With PW91, we obtain for orthorhombic Si$_{2}$CN$_{4}$ (Aea2, orthorhombic) (-1.2% biaxial strain in the (001) plane) a calculated band gap of 4.23 eV.
With rev-vdW-DF2, we obtain for SrZn5 (P6/mmm) a calculated band gap of 0.00 eV.
With HSE06+D3, we obtain for trigonal YMgCBr (P$\bar{3}$m1, trigonal) a calculated band gap of 2.64 eV.
Calculations on rhombohedral InAsTe$_{2}$ (R$\bar{3}$m, rhombohedral) with hybrid DFT (HSE06) yield a calculated band gap of 0.00 eV.
Calculations on Fr2HfCl6 (Fm-3m) with DD-r2SCANH with spin-orbit coupling yield a calculated band gap of 7.54 eV.
Calculations on cubic barium fluoride (Fm$\bar{3}$m, cubic) (at 2.5 GPa) with LAK yield a calculated band gap of 7.10 eV. In experiments on BaF2 (Fm-3m) at ambient pressure, the band gap is 10.5 eV.
With HSEsol, we obtain for rhombohedral cesium lead bromide (CsPbBr$_{3}$) (R$\bar{3}$, rhombohedral) a calculated band gap of 4.11 eV.
With DFT-PBEsol, we obtain for cubic In$_{4}$As$_{3}$P (P$\bar{4}$3m, cubic) (+0.75% uniaxial strain along [001]) a calculated band gap of 0.00 eV.
With DFT-PBEsol, we obtain for theta-tantalum nitride (P$\bar{6}$m2, hexagonal) (+2.25% uniaxial strain along [1-100], other dimensions held) a calculated band gap of 0.00 eV. Measurements on unstrained TaN (ε, hexagonal B35) find a band gap of 0 eV (a metal, no gap).
With GW (G0W0@PBE), we obtain for 1T-hafnium disulfide a calculated band gap of 1.81 eV. In the lab, HfS2 (P-3m1) shows a band gap of 1.96 eV (1T octahedral layered).
With DFT (r2SCAN), we obtain for cubic Sc$_{3}$Tc intermetallic (Fm$\bar{3}$m, cubic) a calculated band gap of 0.00 eV.
With DFT (r2SCAN), we obtain for tetragonal Na$_{2}$PtH$_{4}$ (sodium platinum hydride) (I4/mmm, tetragonal) a calculated band gap of 0.00 eV.
With hybrid DFT (HSE06), we obtain for rhombohedral Tl$_{3}$(CO$_{3}$)F (R3m, rhombohedral) a calculated band gap of 2.44 eV.
Calculations on AgAl (P213) (on the lattice of PdAl) with DFT (r2SCAN) yield a calculated band gap of 0.00 eV.
Calculations on defect chalcopyrite CdAl2Te4 (I-4) with G0W0 with spin-orbit coupling yield a calculated band gap of 2.75 eV.
Calculations on rhombohedral B$_{2}$AsSb (R3m, rhombohedral) (+3% uniaxial strain along [0001]) with DFT-PBE yield a calculated band gap of 0.57 eV.
Calculations on rhombohedral thallium(III) iodate (Tl(IO$_{3}$)$_{3}$) (R$\bar{3}$, rhombohedral) with an optimally tuned hybrid with spin-orbit coupling yield a calculated band gap of 4.17 eV.
With DFT (r2SCAN), we obtain for rhombohedral sodium trifluorostannate (NaSnF$_{3}$) (R3c, rhombohedral) a calculated band gap of 4.49 eV.
Calculations on hexagonal SnGe (tin germanide) (P6$_{3}$mc, hexagonal) (at 6 GPa) with DFT (LDA) yield a calculated band gap of 0.00 eV.
Calculations on trigonal LaYSc$_{2}$O$_{6}$ (lanthanum yttrium scandium oxide) (P$\bar{3}$m1, trigonal) with PBE0 yield a calculated band gap of 5.65 eV.
Calculations on hexagonal zinc selenide with DFT (LDA) yield a calculated band gap of 1.41 eV. Experiment gives ZnSe (P63mc) a band gap of 2.83 eV (wurtzite, 300 K).
With hybrid DFT (HSE06), we obtain for orthorhombic K$_{3}$Zn(NO$_{3}$)Cl$_{4}$ (Pnma, orthorhombic) a calculated band gap of 5.48 eV.
Calculations on tetragonal germanium disulfide (GeS$_{2}$) (I$\bar{4}$2d, tetragonal) (on the lattice of GeSe2) with HSE06@PBE yield a calculated band gap of 3.50 eV. Experimentally, unstrained GeS2 (amorphous, glass) has an optical gap of 3.2 eV (approximate).
With DFT (LDA), we obtain for hexagonal titanium (Ti) (P6/mmm, hexagonal) (at 3 GPa) a calculated band gap of 0.00 eV. In experiments on Ti (P63/mmc) at ambient pressure, the band gap is 0 eV (a metal, no gap).
Calculations on ZrCl2 (P-1) with r2SCAN+rVV10 yield a calculated band gap of 0.56 eV.
With PBE0, we obtain for monoclinic BaZr$_{2}$F$_{10}$ (barium zirconium fluoride) (P2$_{1}$/c, monoclinic) a calculated band gap of 9.82 eV.
Calculations on tetragonal RbAg$_{2}$As (rubidium silver arsenide) (I4$_{1}$/amd, tetragonal) with HSEsol yield a calculated band gap of 1.02 eV.
Calculations on La3SbSe3 (P2221) with HSEsol yield a calculated band gap of 0.23 eV.
Calculations on K2ZnGeS4 (I-4, tetragonal) with DD-RSH-CAM with spin-orbit coupling yield a calculated band gap of 4.62 eV.
Calculations on hexagonal In$_{2}$GaAlS$_{6}$ (indium gallium aluminum sulfide) (P$\bar{6}$m2, hexagonal) with GW (G0W0@PBE) yield a calculated band gap of 1.26 eV.
With r2SCAN+U, we obtain for Sr4NiTaO8 (Cmmm) a calculated band gap of 0.35 eV.
Calculations on hexagonal Cu$_{2}$InGaO$_{4}$ (copper indium gallium oxide) (P$\bar{6}$m2, hexagonal) (+1.5% uniaxial strain along [0001], other dimensions held) with DFT-PBEsol yield a calculated band gap of 0.19 eV.